First-principles data

According to DFT (LDA), HfNiGe (P-6m2) has an electronic density of states near the Fermi level (within about 0.4 eV) of 0.480 states/eV per atom.
At the vdW-DF2 level, LiZn<sub>2</sub>GaSe<sub>4</sub> (#121) (remark: without LO-TO splitting) shows a highest Γ-point phonon frequency of 330 cm^-1.
According to HSE06+SOC, holes in BaSrO<sub>2</sub> (#123) has a 300 K Seebeck coefficient when doped to 1e+18 carriers per cubic centimeter of 568 uV/K, a 300 K Seebeck coefficient when doped to 1e+19 carriers per cubic centimeter of 372 uV/K, a 300 K Seebeck coefficient when doped to 1e+20 carriers per cubic centimeter of 191 uV/K and a 300 K Seebeck coefficient when doped to 1e+21 carriers per cubic centimeter of 73 uV/K.
According to DFT-r2SCAN, Mo2C on H-terminated diamond(110) has an interfacial energy per unit area (γ<sub>int</sub>) of 2.31 J/m2.
At the DFT-HSE06 level, Ti<sub>3</sub>Cr<sub>2</sub> (#166) shows a mean atomic volume of 14.4 Å³ per atom.
At the DFT-PBEsol level, Mg<sub>2</sub>CdSe<sub>3</sub> (#9) shows an E<sub>form</sub> of -1.00 eV/atom.
At the r2SCAN+rVV10 with HSE06 band edges level, the YNiSb(100)/TaON(11-1) interface shows a VBO (YNiSb relative to TaON) of 2.70 eV and a CBO (YNiSb relative to TaON) of 0.0266 eV.
At the DFT-r2SCAN level, CaCuSn<sub>2</sub> (#63) shows an E<sub>form</sub> of -0.40 eV/atom.
According to DFT-r2SCAN, KLiO (#64) has a frequency of the strongest IR mode of 592 cm^-1, a highest infrared intensity among the vibrational modes of 261 km/mol, a summed IR intensity ΣI_IR of 1050 km/mol and a highest polar longitudinal optical phonon frequency of 694 cm^-1.
At the r2SCAN+rVV10 level, Ag(001) bonded to Sn-terminated Zr<sub>2</sub>SnC(0001) (211 MAX structure) shows an ideal work of separation (W<sub>sep</sub>) of 2.15 J/m2, a work of adhesion (capped at twice the metal surface energy) of 2.15 J/m2, a contact angle of 49 deg and an interfacial distance of 2.32 Å.
At the r2SCAN+rVV10 level, Bi$_{3}$CeK$_{4}$S$_{8}$ (#166) shows an E<sub>form</sub> of -1.25 eV/atom.
According to DFT-HSE06, interstitial Zn in MgZn2N2 (P-3m1) (remark: further charges may be stable) has a double donor level (+2/+1) above E<sub>v</sub> of 1.45 eV, a double donor level (+2/+1) below E<sub>c</sub> of 0.00 eV, a donor level (+1/0) above E<sub>v</sub> of 1.45 eV and a donor level (+1/0) below E<sub>c</sub> of 0.00 eV.
At the PET-OMAD-S (machine-learned potential) level, Cs<sub>5</sub>AuAsP (#160) shows an E<sub>form</sub> of -0.39 eV/atom.
At the DFT-r2SCAN level, GdV<sub>6</sub>Sn<sub>6</sub> (#191) shows a total magnetic moment per atom of 0.38 μ_B/atom. In experiments on GdV6Sn6 (P6/mmm), the saturation moment per atom is 0.5385 μB (MgFe6Ge6-type hexagonal, single crystal, in a saturating field, 2 K, isothermal magnetisation).
At the r2SCAN+U+rVV10 level, KSnVCl6 (P312) shows an occupied V 3d band center relative to the valence band maximum of -2.53 eV, a Cl 3p electron count per atom (filled states) of 5.5 and an occupied Cl 3p band center relative to the valence band maximum of -3.16 eV.
At the DFT-HSE06 level, zircon-type calcium chromate (temperature: 300) shows a phonon thermal conductivity along c at 300 K from Boltzmann transport calculations with the HSE06 hybrid functional of 6.03 W/(m K).
According to r2SCAN with HSE06 band edges, N on the O site (N<sub>O</sub>) in magnesium aluminum oxide spinel (#227) has a PL FWHM (300 K, electron capture, initial charge 0) of 0.80 eV.
According to HSEsol, NbCo3Al2 (P4/mmm) has a K<sub>0</sub> of 227 GPa.
According to r2SCAN with HSE06 band edges, interstitial O (O<sub>i</sub>) in Sr<sub>3</sub>Ga<sub>4</sub>O<sub>9</sub> (#2) (under the most favorable growth conditions for the defect) (remark: further charges may be stable) has a defect formation energy at mid-gap of 1.73 eV.
At the DFT-r2SCAN level, SrF4 (C2/m) shows a rigidity modulus of 23.2 GPa, a Young's modulus (Y) of 57.4 GPa, a Poisson ratio (ν) of 0.24, a theoretical density of 3.96 g cm⁻³, a modulus of hydrostatic compression of 17.5 GPa and a Ranganathan–Ostoja-Starzewski anisotropy index of 8.0.
According to r2SCAN+U, MgZn<sub>2</sub>V<sub>3</sub>O<sub>8</sub> (#12) has a maximum spin moment within an atomic sphere of 1.42 μ_B.
According to r2SCAN+rVV10, Ba2AgGa (R3m) has an E<sub>exf</sub> of 25.5 meV/Å^2, an energy per atom required to isolate a layer from the bulk of 123 meV per atom, a monolayer density of states at the Fermi level of 0.17 per eV per atom, a single-layer band overlap of 0.28 eV and a single-layer work function Φ of 2.40 eV.
At the sX-LDA level, MoBr<sub>6</sub> (#148) (under 4 GPa) shows a mean atomic volume of 23.8 Å³ per atom.
At the DFT-r2SCAN level, a (101)-oriented surface of V<sub>2</sub>Mo<sub>2</sub>C<sub>3</sub> (#12) shows an E<sub>surf</sub> of 2.02 J/m2.